Calculated properties

We ran r²SCAN on dilithium cyanamide [No. 139] and found that its theoretical band gap E_g is 4.1 eV.
When NbRe2 [P-3m1] is calculated with PET-OMAD-S (machine-learned potential), the elastic stiffness constant C44 is 85.36 GPa, the ν_H is 0.360, the v_L (polycrystal) is 4.966 km s⁻¹, the polycrystalline transverse sound velocity is 2.321 km s⁻¹ and the Θ_D (elastic) is 312.3 K.
We ran rev-vdW-DF2 on CICl₃ [No. 160] and found that its calculated density is 2.64 g/cm3 and its formation energy ΔE_cp relative to the most competing phases is 234 meV per atom.
We ran HSE on AuBI₄ [No. 112] and found that its theoretical band gap E_g is 2.9 eV.
We ran r2SCAN+U on TlVCl₃ [No. 221] and found that its maximum magnetic moment on an individual atom is 2.50 Bohr magnetons, its volume magnetization μ_0M is 0.00 T and its ferromagnetic stabilization energy relative to the lowest competing magnetic order is -45 meV per magnetic atom.
We ran r2SCAN+D4 on Zr₂Te [No. 129] and found that its average volume per atom is 25 Å³/atom.
We ran HSE on SeO2 [Pmc21] and found that its theoretical minimum direct energy gap is 4.92 eV.
When calcium digermanide [No. 164] is calculated with PET-OMAD-S (machine-learned potential), the formation energy from the elements is -0.5 eV per atom.
We ran LDA on β-nickel monoaluminide(110) (8.2 Å film) (remark: doubtful: it includes the strain energy of another functional's geometry) and found that its surface energy is 2.0 J m⁻².
We ran r2SCAN+rVV10 on LiYbSb [Pnma] and found that its calculated density is 7.20 g/cm3, its formation energy ΔE_cp relative to the most competing phases is -66 meV per atom, its E_coh per atom is 3.28 eV per atom and its electronic density of states at the Fermi level N(E_F) is 0.30 per eV per atom.
We ran r²SCAN on Re₄MnC₂ [No. 164] and found that its average volume per atom is 12 Å³/atom.
When delta′-niobium(III) nitride [No. 194] (+2% biaxial strain in the (0001) plane, other dimensions held) is calculated with PET-MAD-S 1.6 (machine-learned potential) (remark: without LO-TO splitting), the highest-frequency Γ mode without LO–TO splitting is 652 1/cm.
We ran r2SCAN+rVV10, from the optical spectrum on YMgS₂ [No. 166] and found that its intraband plasma frequency is 4.31 eV.
When scheelite-type sodium bismuth double tungstate [No. 82] is calculated with r²SCAN, the average volume per atom is 13 Å³/atom.
When La₂InAl₂Sn [No. 44] is calculated with r²SCAN, the average volume per atom is 27 Å³/atom.
We ran GGA-PBEsol on cadmoselite (cadmium(II) selenide) and found that its lowest zone-center optical phonon frequency (negative if imaginary) is 32.69 1/cm, its average κ_L at 300 K is 7.268 W/(m K), its 300 K lattice thermal conductivity (LTC) transverse to the c axis is 6.934 W/(m K), its c-axis lattice thermal conductivity at 300 K is 7.936 W/(m K) and its orientation-averaged phonon thermal conductivity at 300 K for isotopically pure material is 7.454 W/(m K). In the lab, it shows a thermal conductivity of 9 W/(m K) (300 K, approximate), a thermal conductivity of 6.2 W/(m K) (hexagonal, point group 6mm, single crystal, in the basal plane, 293 K) and a thermal conductivity of 6.9 W/(m K) (hexagonal, single crystal, along c).
We ran r²SCAN on NiCrO(PO₄) [No. 15] and found that its average volume per atom is 11 Å³/atom.
We ran r2SCAN+U+rVV10 on sodium hexachlorotitanate(III) [No. 14] (remark: the magnetic order is undecided) and found that its maximum magnetic moment on an individual atom is 0.84 Bohr magnetons, its volume magnetization μ_0M is 0.05 T and its ferromagnetic stabilization energy relative to the lowest competing magnetic order is 0.0 meV per magnetic atom.
We ran HSE on K2NiF4-type Ca2GeO4 [I4/mmm] and found that its theoretical band gap E_g is 5.2 eV.
When InAlP₂ [No. 156] is calculated with PBEsol+D3, the theoretical minimum direct energy gap is 1.532 eV. When Al0.5In0.5P (alloy, F-43m) is measured, the smallest direct gap is 2.69 eV (film, 5 K).
When Lu₃PS₃ [No. 221] is calculated with HSE, the theoretical minimum direct energy gap is 0.95 eV.
When Ta2NiSi2 [P4/mbm] is calculated with r²SCAN, the calculated density is 11.19 g/cm3, the formation energy ΔE_cp relative to the most competing phases is 238 meV per atom, the E_coh per atom is 6.44 eV per atom and the electronic density of states at the Fermi level N(E_F) is 0.48 per eV per atom.
When CrVO₃ [No. 161] (start: r²SCAN) is calculated with G0W0@r2SCAN, the G₀W₀(r²SCAN) bandgap is 1.49 eV, the G0W0/r2SCAN lowest spin-allowed direct bandgap is 1.51 eV, the spin splitting of the conduction band edge (r2SCAN+G0W0) is 0.00 eV and the exchange splitting of the valence band maximum from G₀W₀ on top of r²SCAN is 0.00 eV.
We ran r²SCAN on calcium fluosilicate [No. 166] and found that its average volume per atom is 11 Å³/atom.
When SbICl₈ [No. 8] is calculated with r2SCAN+D4, the average volume per atom is 31 Å³/atom. Experimentally, SbICl8 (P41) has a volume of 29.48 Å³/atom (diffraction).
When Zr₂Ag [No. 139] (+1.5% biaxial strain in the (001) plane, other dimensions held) is calculated with GGA-PBEsol, the bulk resistivity × MFP, basal plane is 16.86 10⁻¹⁶ Ω m², the ρ_0λ along c is 14.05 10⁻¹⁶ Ω m², the strain energy E_s is 6.237 meV per atom and the avg. in-plane stress (+ = tension) is 3.240 GPa.
When MoO₃·H₂O [No. 9] is calculated with r2SCAN+rVV10, the static dielectric constant is 11.
When CrB-type SrGe [Cmcm] is calculated with r²SCAN, the average volume per atom is 29 Å³/atom. In experiments on SrGe (Cmcm), the volume is 28.46 Å³/atom (diffraction).
We ran r2SCAN+U on SrNiO2 [Cmcm] and found that its smallest principal value of the lattice thermal conductivity tensor at 300 K calculated with the r²SCAN functional is 3.60 W/(m K), its κ_L,max/κ_L,min (r2SCAN, 300 K) is 2.2, its mean relative phonon linewidth at 300 K (BTE, r2SCAN) is 3.0 %, its LTC in the direction of easiest heat flow at 300 K from the phonon Boltzmann equation at the r2SCAN level is 7.75 W/(m K), its MFP below which phonons contribute 50% of κ_lat at 300 K (r²SCAN, BTE) is 26.8 nm and its isotope-pure κ_ph at T = 300 K, averaged over directions (BTE, r2SCAN) is 5.69 W/(m K).
We ran GGA-PBE on MgNiBN [No. 129] and found that its calculated density is 4.39 g/cm3, its formation energy ΔE_cp relative to the most competing phases is 104 meV per atom, its E_coh per atom is 5.07 eV per atom and its electronic density of states at the Fermi level N(E_F) is 0.14 per eV per atom.
We ran r²SCAN on Ca₂YAlO₅ [No. 46] and found that its theoretical minimum direct energy gap is 3.71 eV.
We ran r²SCAN on lithium aluminium oxide [No. 141] and found that its G is 143 GPa and its Young's modulus is 335 GPa.